DFT results

wurtzite BP, under 8 GPa pressure / PBEsol / lowest optical phonon at the zone centre (negative if imaginary) 205.9 cm⁻¹ / mean linear thermal expansion coefficient at 300 K 2.131 10⁻⁶/K / thermal expansion coefficient across the c axis at 300 K 2.058 10⁻⁶/K / thermal expansion coefficient along the c axis at 300 K 2.278 10⁻⁶/K / mean Grüneisen parameter at 300 K 0.601 / heat capacity at constant pressure at 300 K 28.30 J/(mol K) [expt.: BP (F-43m) at ambient pressure: linear thermal expansion coefficient 3.6 10⁻⁶/K (300 K); BP (cubic, F-43m) at ambient pressure: heat capacity 29.6 J/(mol K); BP (zinc blende, F-43m) at ambient pressure: linear thermal expansion coefficient 3.2 10⁻⁶/K (300 K, single-crystal XRD plus neutron powder diffraction)]
sinoite (Si₂N₂O), under 8 GPa pressure / PET-OMAD-S (machine-learned potential) / lowest optical phonon at the zone centre (negative if imaginary) 214.8 cm⁻¹ / mean linear thermal expansion coefficient at 300 K 3.615 10⁻⁶/K / mean Grüneisen parameter at 300 K 0.503 / heat capacity at constant pressure at 300 K 68.10 J/(mol K) / entropy at 298.15 K 52.35 J/(mol K) [expt.: Si2N2O (Cmc21) at ambient pressure: linear thermal expansion coefficient 4.3 10⁻⁶/K (ceramic, 298 to 1273 K); Si2N2O (sinoite, Cmc21) at ambient pressure: standard entropy 45.35 J/(mol K) (298.15 K)]
geversite (PtSb₂) / PET-OMAD-S (machine-learned potential) / lowest optical phonon at the zone centre (negative if imaginary) 70.26 cm⁻¹ / mean linear thermal expansion coefficient at 300 K 7.933 10⁻⁶/K / mean Grüneisen parameter at 300 K 1.435 / heat capacity at constant pressure at 300 K 72.75 J/(mol K) / entropy at 298.15 K 113.73 J/(mol K) [expt.: heat capacity 68.6 J/(mol K) (298.15 K)]
CaAl2Si2-type BaCd₂As₂ (P3̄m1) / PET-OMAD-S (machine-learned potential) / lowest optical phonon at the zone centre (negative if imaginary) 56.09 cm⁻¹ / mean linear thermal expansion coefficient at 300 K 18.03 10⁻⁶/K / thermal expansion coefficient across the c axis at 300 K 13.39 10⁻⁶/K / thermal expansion coefficient along the c axis at 300 K 27.31 10⁻⁶/K / mean Grüneisen parameter at 300 K 1.687 / heat capacity at constant pressure at 300 K 124.80 J/(mol K)
cubic NiAsS (P2₁3) / PBEsol / lowest optical phonon at the zone centre (negative if imaginary) 120.3 cm⁻¹ / mean linear thermal expansion coefficient at 300 K 9.145 10⁻⁶/K / mean Grüneisen parameter at 300 K 1.379 / heat capacity at constant pressure at 300 K 69.48 J/(mol K) / entropy at 298.15 K 80.01 J/(mol K)
AlB2-type TaB2 (P6/mmm) / PET-OMAD-S (machine-learned potential) / lowest optical phonon at the zone centre (negative if imaginary) 388.9 cm⁻¹ / mean linear thermal expansion coefficient at 300 K 7.498 10⁻⁶/K / thermal expansion coefficient across the c axis at 300 K -3.187 10⁻⁶/K / thermal expansion coefficient along the c axis at 300 K 28.87 10⁻⁶/K / mean Grüneisen parameter at 300 K 1.949 / heat capacity at constant pressure at 300 K 50.94 J/(mol K) [expt.: linear thermal expansion coefficient 8.5 10⁻⁶/K (mean coefficient, dilatometry), linear thermal expansion coefficient 5.85 10⁻⁶/K (polycrystal, in the basal plane, 298 to 1023 K, high-temperature X-ray diffraction), linear thermal expansion coefficient 7.14 10⁻⁶/K (along c, 300 to 1000 K, X-ray diffraction), heat capacity 48.12 J/(mol K) (298.15 K)]
cadmium dolomite (CdMgC₂O₆) / PET-OMAD-S (machine-learned potential) / lowest optical phonon at the zone centre (negative if imaginary) 124.7 cm⁻¹ / mean linear thermal expansion coefficient at 300 K 9.703 10⁻⁶/K / mean Grüneisen parameter at 300 K 1.150 / heat capacity at constant pressure at 300 K 159.1 J/(mol K) / entropy at 298.15 K 164.6 J/(mol K)
MgAgAs-type YAuPb / PET-OMAD-S (machine-learned potential) / lowest optical phonon at the zone centre (negative if imaginary) 112.0 cm⁻¹ / mean linear thermal expansion coefficient at 300 K 13.54 10⁻⁶/K / mean Grüneisen parameter at 300 K 1.915 / heat capacity at constant pressure at 300 K 74.79 J/(mol K) / entropy at 298.15 K 134.28 J/(mol K)
NaZnAs (P4/nmm) / PET-OMAD-S (machine-learned potential) / lowest optical phonon at the zone centre (negative if imaginary) 74.39 cm⁻¹ / mean linear thermal expansion coefficient at 300 K 27.79 10⁻⁶/K / thermal expansion coefficient across the c axis at 300 K 31.88 10⁻⁶/K / thermal expansion coefficient along the c axis at 300 K 19.61 10⁻⁶/K / mean Grüneisen parameter at 300 K 1.650 / heat capacity at constant pressure at 300 K 74.88 J/(mol K)
low cristobalite (SiO₂), under 1.5 GPa pressure / PET-OMAD-S (machine-learned potential) / lowest optical phonon at the zone centre (negative if imaginary) 57.22 cm⁻¹ / mean linear thermal expansion coefficient at 300 K 17.94 10⁻⁶/K / mean Grüneisen parameter at 300 K 0.507 / heat capacity at constant pressure at 300 K 45.54 J/(mol K) / entropy at 298.15 K 45.12 J/(mol K) [expt.: SiO2 (low cristobalite, P41212) at ambient pressure: heat capacity 45 J/(mol K) (298 K); SiO2 (α-cristobalite, P41212) at ambient pressure: linear thermal expansion coefficient 12.5 10⁻⁶/K (293 to 373 K), standard entropy 43.4 J/(mol K) (298 K); SiO2 (α-quartz, P3121) at ambient pressure: Grüneisen parameter 0.667 (293 K, from measured expansion, bulk modulus and heat capacity)]
L12 ScPt₃ / PBEsol / lowest optical phonon at the zone centre (negative if imaginary) 126.0 cm⁻¹ / mean linear thermal expansion coefficient at 300 K 8.729 10⁻⁶/K / mean Grüneisen parameter at 300 K 2.299 / heat capacity at constant pressure at 300 K 98.40 J/(mol K) / entropy at 298.15 K 142.36 J/(mol K)
monoclinic NbAs₂ (C2/m) / PBEsol / lowest optical phonon at the zone centre (negative if imaginary) 131.6 cm⁻¹ / mean linear thermal expansion coefficient at 300 K 6.867 10⁻⁶/K / mean Grüneisen parameter at 300 K 1.315 / heat capacity at constant pressure at 300 K 69.72 J/(mol K) / entropy at 298.15 K 85.56 J/(mol K)